Simulation summary

| formula | space group | system | functional | remark | result | experimental value |
|---|---|---|---|---|---|---|
| GeSb2Se4 | R3m | - | HSE06 with spin–orbit coupling | - | hole effective mass along the heaviest direction 0.27 m0; hole DOS mass m_dh 0.33 m0; N_V (300 K) 4.8e+18 cm^-3 | - |
| BaGdAgSe2S | Cmcm | - | r²SCAN+rVV10 | - | main component V_zz of the EFG tensor at S -4.18 ×10²¹ V/m²; η of the EFG at S 0.83; magnitude of e²qQ/h at the S site 7.01 MHz; highest NQR transition frequency for S 3.89 MHz | - |
| kieserite-type NiSeO₄·H₂O | - | - | r²SCAN+U | - | mean on-site force constant Φ_ii of Ni 199 N/m; mean on-site force constant Φ_ii of H 242 N/m; mean on-site force constant Φ_ii of Se 942 N/m; mean on-site force constant Φ_ii of O 331 N/m | - |
| cubic BaGeSi | P2₁3, cubic | - | r2SCAN | - | magnitude of e²qQ/h at the Ge site 52.6 MHz; highest NQR transition frequency for Ge 8.77 MHz; main component V_zz of the EFG tensor at Si -5.22 ×10²¹ V/m²; η of the EFG at Si 0.00 | - |
| orthorhombic Bi₂CoRuO₈ | Cmmm, orthorhombic | - | r²SCAN+U | - | main component V_zz of the EFG tensor at Bi 20.8 ×10²¹ V/m²; η of the EFG at Bi 0.73; magnitude of e²qQ/h at the Bi site 212 MHz; highest NQR transition frequency for Bi 33.7 MHz; main component V_zz of the EFG tensor at Co -9.34 ×10²¹ V/m²; η of the EFG at Co 0.74 | - |
| ilmenite-type nickel titanate | - | +4.5% uniaxial strain along [1-100] | r²SCAN+rVV10 | not the ground state | cell volume per atom 10.1 Å^3/atom | unstrained NiTiO3 (R-3): volume 10.11 Å³/atom (diffraction) |
| monoclinic In₆PBi₂Sb₃ | Cm, monoclinic | - | r2SCAN | - | D_calc 6.020 g/cm³; average nearest-neighbor distance 2.761 Å; lattice parameter along the a axis 23.96 Å; b lattice parameter 4.604 Å; unit cell dimension c 7.970 Å; β (conventional cell) 109.4 deg | - |
| HZO | Pc, monoclinic | Y–Y complex (Y_Hf–Y_Hf), an ordered alloy | r2SCAN | - | (0/2-) CTL above the VBM 0.11 eV | - |
| InAlSb2 | P-4m2 | - | derived from DFT (r²SCAN) | - | starting DFT (r2SCAN) gap for G0W0 0.97 eV | - |
| hexagonal tungsten mononitride | P6₃mc, hexagonal | - | r2SCAN | - | cell volume per atom 10.1 Å^3/atom | WN (P-6m2): volume 10.23 Å³/atom (diffraction) |
| monoclinic Ba₂OFAt | C2/m, monoclinic | La dopant on a Ba site (5-fold site), 1 in 12 | optB86b-vdW | doubtful: it includes the strain energy of another functional's geometry | ΔE_sub 0.08 eV | - |
| α-alumina | R-3c, rhombohedral | on the r2SCAN structure | r²SCAN with independent particles and HSE06's gap, at 589 nm | - | refractive index n 1.72; linear birefringence 0.0104 | refractive index 1.762 (sapphire, mean index), size of the birefringence 0.008 (sapphire, single crystal, at 1053 nm) |
| monoclinic C₈H₁₀ | P2₁/c, monoclinic | at 2 GPa | HSE06+D3 | - | electron effective mass 1.70 m0 | - |
| K2NiF4-type dicalcium silicate | - | +2% biaxial strain in the (100) plane | PBE0 | - | lowest zone-center optical phonon frequency (negative if imaginary) 186.8 cm-1 | - |
| tetragonal Nd₂MoC₂ | P4₂/mnm, tetragonal | - | r2SCAN | - | shortest Mo–C bond length 2.07 Å; shortest Nd–C bond length 2.50 Å | - |
| orthorhombic Zr₂Ag₃Al₂ | Cmmm, orthorhombic | - | r2SCAN | - | interband ε_2 at 3 eV 11; interband ε_2 at 5 eV 7.6 | - |